{"compound": "zinc-blende CdTe", "space_group": "F-43m", "system": "As on Te's site next to Cl on Te's site", "method": "HSE06", "remark": "the host may rearrange around As_Te–Cl_Te(+2); the host may rearrange around As_Te(+1)", "pairing energy (energy released on pairing) for Fermi level at the valence band maximum [eV]": 0.14}
{"compound": "Be2CdZnSe4", "space_group": "P3m1", "method": "GAM", "bulk elastic modulus [GPa]": 51}
{"compound": "In2Al2PSb3", "space_group": "P1", "system": "Bi substituting for Sb (site 2 of 3), 1 in 12", "method": "r²SCAN", "a-axis lattice constant [Å]": 4.391, "b lattice parameter [Å]": 7.578, "c [Å]": 7.613, "⟨d⟩ from the doped site to its 4 NNs [Å]": 2.777, "ΔV_atom/V_atom [%]": 0.548}
{"compound": "zinc blende silicon carbide", "system": "+1% (111) biaxial strain", "method": "GGA-PBEsol", "average electron effective mass [m0]": 0.29, "measured": "unstrained SiC (zincblende, F-43m): electron mass = 0.31 m_e"}
{"compound": "monoclinic intermetallic Sr3In2", "space_group": "C2/c, #15", "method": "r²SCAN", "CIELAB lightness L*": 78, "CIE a*": 0.00, "color parameter b*": 8, "C* value in CIELAB color space": 8}
{"compound": "La8FeIn2", "space_group": "C2/m", "method": "r²SCAN", "net magnetic moment μ [Bohr magnetons per atom]": 0.00}
{"compound": "monoclinic Ni(CH3O2N2)2·2H2O", "space_group": "C2/c, #15", "method": "r²SCAN+U+rVV10", "E_hull [meV/atom]": 93, "calculated density [g/cm3]": 2.15}
{"compound": "triclinic bismuth zinc vanadium oxide (BiZn2VO6)", "space_group": "P-1, #2", "method": "r²SCAN", "cv at 298 K [J/(g K)]": 0.400}
{"compound": "monoclinic C10H16N4Se3", "space_group": "P21, #4", "method": "r²SCAN+rVV10", "E_hull [meV/atom]": 181, "cohesive energy of the solid [eV per atom]": 4.34, "calculated density [g/cm3]": 2.10}
{"compound": "monoclinic C3H9ClSn", "space_group": "P21/m, #11", "method": "PET-MAD-S 1.6+D3(BJ) (machine-learned potential)", "mean atomic volume [A^3/atom]": 11.8}
{"compound": "tetragonal vanadium technetium carbide (V3Tc2C3)", "space_group": "I4/mmm, #139", "method": "r²SCAN", "bulk elastic modulus [GPa]": 305}
{"compound": "monoclinic Mg3 Se2 Te1", "space_group": "Cc, #9", "system": "substitutional vanadium impurity at the Mg site, 4a (0.03, 0.41, 0.02)", "method": "r²SCAN+rVV10 with HSE06 band edges", "zero-phonon line for electron capture in charge state +1 [eV]": 1.70, "Franck-Condon shift dFC for capture of an electron by a center of charge +1 [eV]": 0.39, "mean energy of the phonons coupled to electron capture by a center of charge +1 [meV]": 28, "lower bound on the HR factor for electron capture at charge +1": 14.0, "classical CC-diagram barrier to nonradiative electron trapping by a defect of charge +1 [eV]": 1.11, "photoluminescence peak energy for radiative recombination of a conduction-band electron with the defect in charge state +1 [eV]": 1.31}
{"compound": "tetragonal zirconium cobalt nickel silicide (ZrCoNiSi2)", "space_group": "I-4m2, #119", "system": "under uniaxial strain of +2% in the [001] direction", "method": "GGA-PBEsol", "wavenumber of the lowest-lying optical phonon at the Brillouin zone centre (negative if imaginary) [cm^-1]": 174.8}
{"compound": "amorphous Ge17Sb8Te75 (at.%)", "method": "r²SCAN+rVV10", "remark": "a learned potential made the glass", "mass density (ρ) [g/cm3]": 5.619, "Young's modulus of elasticity [GPa]": 20.540, "mean coordination number (MCN)": 2.533, "average bond distance [Å]": 2.762, "formation energy E_f [eV per atom]": 0.060}
{"compound": "tetragonal intermetallic Zr2RuGa8", "space_group": "P4/mmm, #123", "method": "r²SCAN", "shear modulus [GPa]": 47.5, "Young's modulus of elasticity [GPa]": 125, "Poisson's ratio σ": 0.32, "calculated density [g/cm3]": 7.50, "bulk modulus of elasticity [GPa]": 112, "A^U": 0.18}
{"compound": "primitive tetragonal DyRh4B4", "method": "r²SCAN", "mean atomic volume [A^3/atom]": 11.6}
{"compound": "trigonal Hf1 La1 O6 Sb1", "space_group": "P312, #149", "method": "r²SCAN", "electron effective mass in the ab plane [m0]": 0.52, "me* along c [m0]": 0.73}
{"compound": "tetragonal cobalt(II) telluride", "space_group": "I4/m, #87", "method": "LDA", "DOS within ~0.2 eV of EF [states/eV per atom]": 0.880}
{"compound": "hexagonal yttrium vanadium germanide (YVGe3)", "space_group": "P63/mmc, #194", "method": "r²SCAN", "optical reflectivity R at 450 nm [%]": 56, "optical reflectivity R at 550 nm [%]": 57, "optical reflectivity R at 633 nm [%]": 55, "optical reflectivity R at 650 nm [%]": 54}
{"compound": "triclinic intermetallic RhPd7Cu4", "space_group": "P-1, #2", "method": "r²SCAN", "magnetic polarization J [T]": 0.12, "spin polarisation at the Fermi level [%]": -23}
{"compound": "monoclinic tin oxide (Sn4O7)", "space_group": "P21/c, #14", "method": "r²SCAN", "bulk elastic modulus [GPa]": 64}
{"compound": "rhombohedral Bi2 Ge1 Te4", "space_group": "R-3m, #166", "system": "at a pressure of 1.5 GPa", "method": "r²SCAN+rVV10", "mean atomic volume [A^3/atom]": 31.2, "measured": "Bi2 Ge1 Te4 (R-3m) at ambient pressure: volume = 29.61 Å³/atom (diffraction)"}
{"compound": "CuSnAsS4", "space_group": "Imma", "method": "HSE06", "theoretical bandgap energy [eV]": 0.66}
{"compound": "monoclinic P2 Pt1 S6", "space_group": "C2, #5", "system": "S monovacancy, Wyckoff position 4c at (0.24, 0.84, 0.24)", "method": "DD-RSH-CAM", "remark": "further charges may be stable", "(+1/0) CTL above the VBM [eV]": 0.34, "(+1/0) CTL below the CBM [eV]": 1.75, "(0/-1) CTL above the VBM [eV]": 1.14, "(0/-1) CTL below the CBM [eV]": 0.94}
{"compound": "amorphous Ga13As21Te66 (at.%)", "method": "r²SCAN+D3", "remark": "a learned potential made the glass", "energy of formation [eV per atom]": -0.021}
{"compound": "Li6NO5I", "space_group": "F-43m", "method": "GGA-PBEsol", "theoretical bandgap energy [eV]": 4.24}
{"compound": "tetragonal nickel aluminum antimonide (Ni9Al2Sb)", "space_group": "P4/mmm, #123", "method": "r²SCAN", "net magnetic moment μ [Bohr magnetons per atom]": 0.00}
{"compound": "strontium hexaaluminate (SrAl12O19)", "system": "Sr 3d5/2 core level", "method": "HSE06", "VBM-referenced binding energy (BE) [eV]": 129.47}
{"compound": "orthorhombic thallium copper indium fluoride (TlCuInF6)", "space_group": "Imma, #74", "method": "r²SCAN+U", "theoretical bandgap energy [eV]": 2.81}
{"compound": "rhombohedral Al1 Ga3 N2 Sb2", "space_group": "R3m, #160", "method": "HSE12s+SOC", "theoretical bandgap energy [eV]": 0.00}
{"compound": "cubic intermetallic Sc3MgRu4", "space_group": "Im-3m, #229", "system": "spin-orbit: if heavy", "method": "phonons alone in r²SCAN, at 300 K", "resistivity due to electron-phonon scattering at room temperature [μΩ cm]": 18.57, "electron mean free path at room temperature [nm]": 4.1}
{"compound": "monoclinic ordered Sc0.125Ga0.875N", "space_group": "Cm, #8", "system": "substitutional C impurity at the N site, Wyckoff site 2a, (x, y, z) = (0.69, 0, 0.0), atomic chemical potentials minimizing the defect formation energy", "method": "r²SCAN with HSE06 band edges", "remark": "further charges may be stable", "E_form (EF at midgap) [eV]": 1.82}